First-principles data

At the DFT (PBEsol) level, the (100) face of V<sub>6</sub>Mo (space group C2/m, monoclinic) (slab thickness = 8.9 Å) shows a vacuum work function of 4.00 eV.
According to HSE06 hybrid DFT, Ni<sub>Zn</sub> in La<sub>3</sub>ZnGaSe<sub>7</sub> (space group P6<sub>3</sub>, hexagonal) has a transition level ε(0/-) measured from the VBM of 0.60 eV, a transition level ε(0/-) measured down from the CBM of 1.85 eV, a transition level ε(-/2-) measured from the VBM of 1.98 eV and a transition level ε(-/2-) measured down from the CBM of 0.47 eV.
According to r2SCAN meta-GGA, Pd<sub>4</sub>Pt<sub>4</sub>Zn (space group I4/mmm, tetragonal) has an average QTAIM charge of Pd of 0.03 e, an average QTAIM charge of Pt of -0.22 e and an average QTAIM charge of Zn of 0.76 e.
At the r2SCAN meta-GGA level, Y<sub>2</sub>MgRuO<sub>6</sub> (space group P2<sub>1</sub>/c, monoclinic) shows a D<sub>calc</sub> of 5.83 g/cc and an E<sub>coh</sub> of 6.23 eV/atom.
According to r²SCAN with HSE06 band edges, v<sub>Ag</sub> in delafossite AgInO<sub>2</sub> has a no. of unpaired e⁻ (charge 0) of 1 and a no. of unpaired e⁻ (charge -1) of 0.00.
According to PET-OMat-S (machine-learned potential), Sr<sub>9</sub>PN<sub>5</sub> (space group Cm, monoclinic) has an aggregate shear-wave velocity V<sub>S</sub> of 2.079 km s⁻¹ and a Debye temperature from elastic wave velocities of 239.8 K.
According to r²SCAN with the coupling to phonons, HoTaC<sub>2</sub> (space group R-3m, rhombohedral) has a Sommerfeld constant γ from r2SCAN of 1.79 mJ/(mol K²).
At the HSE06 hybrid DFT level, ZnSiO<sub>3</sub> (space group Cmcm, orthorhombic) shows a photon energy at which the absorption coefficient reaches 10 μm⁻¹ of 6.342 eV, a reflectivity at 589 nm of 9.078 %, a n at 589 nm of 1.863, an extinction coefficient at 589 nm of 0.000, a n at 193 nm of 2.141 and an extinction coefficient at 193 nm of 0.164. In experiments on ZnSiO3 (amorphous), the refractive index is 1.65 (at 589 nm).
At the r2SCAN meta-GGA level, CaY<sub>4</sub>In<sub>5</sub> (space group P4/mmm, tetragonal) shows a modulus of rigidity (G) of 23.3 GPa, an E-modulus of 61.3 GPa, a transverse contraction ratio of 0.32, a D<sub>calc</sub> of 6.00 g/cc, a bulk modulus under hydrostatic loading of 55.3 GPa and a universal anisotropic index of 4.7.
According to HSE06 hybrid DFT, KBeP (space group Pnma, orthorhombic) has a calculated energy band gap of 2.79 eV.
According to SevenNet-0 (machine-learned potential), Ag<sub>2</sub>ZnSiO<sub>4</sub> (space group I-4, tetragonal) has a volume of 13.5 Å³ per atom. In the lab, Ag2ZnSiO4 (Pc) shows a volume of 12.98 Å³/atom (diffraction).
At the optB88-vdW level, monoclinic NiP<sub>2</sub> shows a formation energy per atom of -0.38 eV/atom. When it is measured, the formation enthalpy is -40 kcal/mol (298 K).
At the r2SCAN meta-GGA level, Ce<sub>2</sub>Ac<sub>3</sub>UN<sub>6</sub> (space group C2/m, monoclinic) shows a plasma frequency of 1.52 eV, an rms Fermi velocity ⟨v_F²⟩^(1/2) of 2.46 ×10⁵ m/s, a product of electrical resistivity ρ and carrier mean free path λ of 60.0 ×10⁻¹⁶ Ω m², a lowest Drude plasma frequency of 1.25 eV, a largest principal value of ω<sub>p</sub> of 1.84 eV and an electrical resistivity times electron mean free path (ρ·λ) for transport along the best axis of 47.9 ×10⁻¹⁶ Ω m².
According to HSE06+SOC, holes in ZnGa<sub>2</sub>S<sub>4</sub> (space group P-42m, tetragonal) has a Seebeck coefficient S at T = 600 K and doping concentration 1e+18 cm⁻³ of 732 uV/K, a Seebeck coefficient S at T = 600 K and doping concentration 1e+19 cm⁻³ of 534 uV/K, a Seebeck coefficient S at T = 600 K and doping concentration 1e+20 cm⁻³ of 339 uV/K and a Seebeck coefficient S at T = 600 K and doping concentration 1e+21 cm⁻³ of 166 uV/K.
According to r²SCAN with HSE06 band edges, v<sub>In</sub> in CuZn<sub>3</sub>InS<sub>5</sub> (space group P1, triclinic) (Wyckoff position 1a (0.5, 0.06, 0.8)) (remark: further charges may be stable) has a ZPL energy for electron capture by the +1 charge state of 1.39 eV and a lattice reorganization energy λ (e⁻ capture, initial q = +1) of 1.29 eV.
At the r2SCAN meta-GGA level, Ca2Mg3Ir (space group P63/mmc) shows a DOS(E<sub>F</sub>) of 0.72 per eV per atom.
At the r2SCAN meta-GGA level, Mn<sub>7</sub>ScS<sub>8</sub> (space group Fm-3m, cubic) shows a formation energy per atom of -1.19 eV/atom.
According to r2SCAN meta-GGA, Hf4IrSi (space group P4/mcc) has a zz component of the Si electric-field-gradient tensor in its principal axis system of 4.62 ×10²¹ V/m² and an EFG asymmetry parameter η at the Si site of 0.00.
At the r2SCAN meta-GGA level, SrAg<sub>2</sub>Si<sub>2</sub> (space group P4/nmm, tetragonal) shows a Sr 4d partial density of states at the Fermi level per eV per Sr atom of 0.32, an Ag 4d partial density of states at the Fermi level per eV per Ag atom of 0.092 and a Si 3p partial density of states at the Fermi level per eV per Si atom of 0.52.
According to r2SCAN meta-GGA, Mg<sub>2</sub>Ir<sub>3</sub>Al<sub>9</sub> (space group Cmcm, orthorhombic) has a single-crystal elastic constant C44 of 51.4 GPa, a single-crystal elastic constant C55 of 3.3 GPa and a single-crystal elastic constant C66 of 24.2 GPa.
At the r2SCAN meta-GGA level, La<sub>3</sub>CrN<sub>5</sub> (space group I4/mcm, tetragonal) shows a B/G of 1.93, a longitudinal speed of sound of 5.95 km s⁻¹, a v<sub>t</sub> of 3.29 km s⁻¹, a Debye sound velocity v<sub>D</sub> of 3.67 km s⁻¹, a characteristic Debye temperature Θ of 445 K and a minimum lattice thermal conductivity κ<sub>min</sub> of 1.2 W/(m K).
At the r²SCAN+rVV10 level, Sn<sub>6</sub>SbAs<sub>2</sub>Te<sub>3</sub> (space group C2/m, monoclinic) shows a bandgap calculated with spin–orbit coupling (SOC) of 0.00 eV.
According to r2SCAN meta-GGA, Na<sub>6</sub>HF<sub>5</sub> (space group C2/m, monoclinic) has a 1s orbital population per H atom (occupied states) of 1.6, a band center ε_1s − E<sub>VBM</sub> of occupied H states of -0.11 eV, a 2p orbital population per F atom (occupied states) of 5.8 and a band center ε_2p − E<sub>VBM</sub> of occupied F states of -3.01 eV.
According to r²SCAN+rVV10, Ba2MgPd2Al (space group Ibam) has a formation energy per atom of -0.52 eV/atom.
According to DFT (PBEsol), MgNa<sub>2</sub>SnS<sub>4</sub> (space group I-4, tetragonal) (in the MgNa<sub>2</sub>SnSe<sub>4</sub> lattice) has a B<sub>0</sub> of 15 GPa.
At the TM level, NaAcTe<sub>2</sub> (space group R-3m, rhombohedral) shows a calculated energy band gap of 1.59 eV.
At the r²SCAN with HSE06 band edges level, Ge<sub>Te</sub> in BaGeTeO<sub>6</sub> (space group P-6c2, hexagonal) (remark: further charges may be stable) shows a ZPL energy for electron capture by the -1 charge state of 2.07 eV, a lattice reorganization energy λ (e⁻ capture, initial q = -1) of 1.50 eV, an average phonon energy ⟨ħω⟩ for electron trapping at a defect of charge -1 of 67 meV, a lower bound to the Huang-Rhys S factor for electron capture at a centre in charge state -1 of 22.5 and a classical energy barrier to non-radiative electron capture by the defect in charge state -1 of 0.05 eV.
At the r2SCAN meta-GGA level, SrPdZnSb2 (space group P4/nmm) shows a Sr 4d partial density of states at the Fermi level per eV per Sr atom of 0.15, a Pd 4d partial density of states at the Fermi level per eV per Pd atom of 0.14, a Zn 3d partial density of states at the Fermi level per eV per Zn atom of 0.002, a Sb 5s partial density of states at the Fermi level per eV per Sb atom of 0.028 and a Sb 5p partial density of states at the Fermi level per eV per Sb atom of 0.18.
According to r2SCAN meta-GGA, a (110) film of Rh<sub>5</sub>Ni (~8 Å thick ({100} of the parent cubic lattice), outermost Ni replaced by Pt) has a density of electronic states g(E) within roughly 0.2 eV on either side of the Fermi level of 1.901 states/eV per atom.
At the DFT (PBEsol) level, Pd<sub>3</sub>P (space group Pnma, orthorhombic) shows a modulus of rigidity (G) of 39 GPa and an E-modulus of 110 GPa.
At the r²SCAN+rVV10 with HSE06 band edges level, GaP (110) on triclinic HfZrO<sub>4</sub> (001) [baddeleyite (001)] shows a hole barrier from GaP into HfZrO<sub>4</sub> of 2.41 eV and an electron barrier from HfZrO<sub>4</sub> into GaP of -0.75 eV.
According to r²SCAN+rVV10, HgAuUTe3 (space group Cmcm) has a calculated energy band gap of 0.00 eV.